Task: estimate the r2SCAN result for Nb7Ni6 (R-3m) (-2% uniaxial strain along [1-100]).
Answer: DOS near E$_{F}$ (about ±0.4 eV) 0.964 states/eV per atom, strain energy 4.883 meV per atom and uniaxial normal stress (compression negative) -5.217 GPa

Task: estimate the OFR2 result for OsBi$_{6}$O$_{12}$ (R$\bar{3}$).
Answer: DOS near E$_{F}$ (about ±0.4 eV) 0.324 states/eV per atom

Q: What does PBEsol give for a neutral indium antisite on the magnesium site (site 1 of 2) in BaMg$_{4}$In$_{8}$ (C2/m) (26-atom supercell)?
A: The DOS near E$_{F}$ (about ±0.4 eV) is 0.393 states/eV per atom.

Q: What does v2-sregTM give for antimony on the silicon site in SrPt$_{3}$Si$_{2}$ (P6/mmm) (Sb doping level: 16.7%)?
A: The DOS near E$_{F}$ (about ±0.4 eV) is 0.493 states/eV per atom.

Q: What does HSE12s give for HfZrIrCo (F$\bar{4}$3m) (remark: not the ground state)?
A: The DOS near E$_{F}$ (about ±0.4 eV) is 0.358 states/eV per atom, the spin polarization around the Fermi energy is 48.30 % and the largest local magnetic moment (spin contribution) is 1.979 μB.

Q: What does PBEsol give for neutral interstitial hydrogen in Ca$_{2}$MgAu$_{3}$Al$_{4}$ (P$\bar{4}$m2) (30-atom supercell)?
A: The DOS near E$_{F}$ (about ±0.4 eV) is 0.470 states/eV per atom.

Q: What does r2SCAN give for Sr$_{2}$LaMn$_{2}$O$_{7}$ (I4mm) (AFM, alternating (110) planes)?
A: The DOS near E$_{F}$ (about ±0.4 eV) is 0.107 states/eV per atom, the largest local magnetic moment (spin contribution) is 3.318 μB and the energy relative to the FM-initialized state is 98.96 meV per Mn atom.
As measured, Sr2LaMn2O7 (bilayer Ruddlesden-Popper, tetragonal, type-A AFM, I4/mmm) has an ordered moment of 2.63 μB (for Mn, 20 K, single crystal neutron diffraction).

Task: estimate the PBEsol result for Y substituting for Pt in Ti3Pt (Pm-3n) (25% Y) (remark: doubtful: the average over energy may be far from the value at the Fermi level itself, and can even change the other way).
Answer: DOS near E$_{F}$ (about ±0.4 eV) 1.318 states/eV per atom